Calculated properties

Crystal  Symmetry  System  Method  Remark  Result  expt.
tin disulfide  R-3m  Nb<sub>Sn</sub> center, 6c site (0, 0, 0.44)  DD-RSH-CAM  -  (1+/0) level relative to the valence band maximum 1.24 eV; (1+/0) level's depth below the conduction band minimum 1.41 eV  -
tetragonal AlInP<sub>2</sub> (112) [zincblende (110)] with a cubic AlAs (110) overlayer  -  -  r²SCAN+rVV10 with dielectric-dependent hybrid r²SCAN band edges  not checked against measurements  valence band step from AlInP<sub>2</sub> to AlAs 0.10 eV; conduction band step from AlInP<sub>2</sub> to AlAs -0.03 eV  -
V2NbCN2  Imm2  -  r2SCAN  -  formation energy per atom -0.88 eV/atom  -
Li<sub>3</sub>Pa<sub>2</sub>ZrSe<sub>6</sub>  C2/m  -  HSE06  -  theoretical E<sub>gap</sub> 0.22 eV  -
In<sub>2</sub>SSe<sub>2</sub>  Imm2  -  mBJ  -  theoretical direct gap E<sub>g</sub>,dir 1.805 eV  -
RbAuPuSe<sub>3</sub>  Cmcm  -  r²SCAN+rVV10  -  CBM effective mass 8.80 mₑ  -
YVO<sub>3</sub>  P6<sub>3</sub>mc  -  r²SCAN+U  the magnetic order is undecided  largest atom-resolved magnetic moment 1.48 μB; magnetisation μ<sub>0M</sub> 0.00 T; ferromagnetic stabilization energy relative to the lowest competing magnetic order 0.0 meV per magnetic atom  YVO3 (distorted perovskite, below 71 K, Pnma): ordered moment = 1.6 μB (for V, neutron scattering)
MgHg2ZnTe4  P-4m2  -  HSE06  -  theoretical direct gap E<sub>g</sub>,dir 1.128 eV  -
In<sub>2</sub>Ga<sub>3</sub>As<sub>3</sub>S<sub>3</sub>  Pmm2  -  HSE06  -  theoretical minimum direct band gap 1.72 eV; theoretical energy gap including spin-orbit interaction 1.71 eV  -
SrGaS<sub>3</sub>  P-1  -  r2SCAN  -  V<sub>zz</sub> at the Sr nucleus 3.76 ×10²¹ V/m²; EFG asymmetry (Sr) 0.56; magnitude of the Sr quadrupole coupling constant 27.7 MHz; max. NQR freq. (Sr) 4.50 MHz; V<sub>zz</sub> at the Ga nucleus -6.87 ×10²¹ V/m²; EFG asymmetry (Ga) 0.68  -
Mg2ScSbO6  R3  neutral Sc interstitial, 40-atom cell  HSE06  -  theoretical maximum bandgap in the neighbourhood of the Fermi energy 2.783 eV; theoretical HOMO-LUMO energy gap ΔE<sub>HL</sub> 0.000 eV  -
Ga<sub>3</sub>Sn<sub>2</sub>  R-3m  -  r2SCAN  -  NN Ga–Ga separation 2.67 angstrom; shortest Ga–Sn bond length 2.88 angstrom  -
ZrPdAl  P-62m  -  r2SCAN  -  magnitude of the Al quadrupole coupling constant 2.88 MHz; max. NQR freq. (Al) 0.801 MHz  -
RaPrCuS3  Cmcm  -  r²SCAN+rVV10  4f moments left out  net magnetization 0.00 μB/atom  -
nickel monoaluminide  Imma  -  GAM  doubtful: it relaxed to a cell whose proportions differ from the given one's by over 8%  theoretical E<sub>gap</sub> 0.00 eV  NiAl (CsCl structure, Pm-3m): band gap = 0 eV (metallic, no gap)
SrLa<sub>5</sub>Mg<sub>6</sub>  Immm  -  r2SCAN  -  avg. Bader vol. (Sr) 23.6 Å3; avg. Bader vol. (La) 33.8 Å3; avg. Bader vol. (Mg) 32.5 Å3  -